First-principles data

Crystal	Space group	Method	Result	experiment
hexagonal MgCsCl₃	P6₃/mmc, no. 194	r²SCAN+rVV10	computed smallest valence-to-conduction band separation at the same k-point 6.15 eV	band gap = 8.5 eV
tetragonal Sn₄ZnNa₂Ge	I4̄2d, no. 122	hybrid DFT (HSE06)	computed smallest valence-to-conduction band separation at the same k-point 0.96 eV	-
tetragonal Mn₃K₄Cl₁₀	I4/mmm, no. 139	hybrid DFT (HSE06)	computed smallest valence-to-conduction band separation at the same k-point 5.59 eV	-
rhombohedral Ce₃Li₄Se₈	R3̄m, no. 166	hybrid DFT (HSE06)	computed smallest valence-to-conduction band separation at the same k-point 1.75 eV; computed fundamental gap including spin–orbit effects 1.63 eV	-